Computed values

Sr2Pd6Ge (P-3m1)
functional: r²SCAN
Pd 4d PDOS per atom integrated over occupied states: 9.5
palladium 4d band centre (filled states only, Fermi level at zero): -2.64 eV
Ge 4s PDOS per atom integrated over occupied states: 1.5
germanium 4s band centre (filled states only, Fermi level at zero): -9.18 eV
Ge 4p PDOS per atom integrated over occupied states: 2.7
germanium 4p band centre (filled states only, Fermi level at zero): -4.00 eV

S1 Se2 Zr1 (P2_1/m), at 300 kelvin
functional: r2SCAN+rVV10
grain-interior phonon thermal conductivity parallel to a at 100 nm grain size: 3.6 W/m·K
intragrain lattice thermal conductivity along b for a grain size of 100 nm: 8.2 W/m·K
c-axis lattice thermal conductivity of a single 100 nm grain: 0.54 W/m·K

Ca1 O1
functional: PBE0
volume: 13.8 Å³ per atom
experimental value: volume 13.91 Å³/atom (diffraction)

LiSrAlF6 (LiSAF), at 300 kelvin
functional: r²SCAN
50% thermal conductivity accumulation frequency at 100 nm grain size: 60 cm^-1
90% thermal conductivity accumulation frequency at 100 nm grain size: 163 cm^-1

TlKS (Pnma)
functional: HSE06
computed VBM–CBM gap: 1.96 eV

ordered Ba0.5Sr0.5Sn0.5Ge0.5 (Amm2)
functional: PET-OMat-S (machine-learned potential)
volume: 35.2 Å³ per atom

Mn1 Mo2 Ti1 (F-43m)
functional: vdW-DF-C09
computed VBM–CBM gap: 0.00 eV

c-In2O3, vacancy on the In sublattice complexed with Zn replacing In (VIn–ZnIn)
functional: HSE06
remark: the host may rearrange around Zn_In–v_In(+2); the host may rearrange around Zn_In(+1); v_In(+2) can rearrange into a lower defect; the host may rearrange around v_In(+2)
complex binding energy (energy cost of separating the pair) for Fermi level at the host's own trapped hole's level: 0.67 eV

ordered CdTe0.2S0.8 (R3m)
functional: r2SCAN+rVV10
Vzz(Te): 17.7 ×10²¹ V/m²
EFG asymmetry parameter η at the Te site: 0.00

Au3 Zr1 (Pmmn), +3% equibiaxial strain in (010), other strain components zero
functional: r²SCAN
computed VBM–CBM gap: 0.00 eV

Al2 Ca1 Pd1 (Cmcm)
functional: r²SCAN
ħω_p: 5.03 eV
r.m.s. Fermi speed: 6.98 ×10⁵ m/s
electrical resistivity times electron MFP: 14.3 ×10⁻¹⁶ Ω m²
minimum plasma frequency: 4.05 eV
ωp,max: 5.80 eV
ρ0λ along the best axis: 11.4 ×10⁻¹⁶ Ω m²

Ir1 O6 Sr2 Ta1 (C2/m)
functional: r²SCAN
electron polaron coupling constant α: 1.60
electron polaron binding energy: 99 meV
average energy of the polar longitudinal-optic modes: 61 meV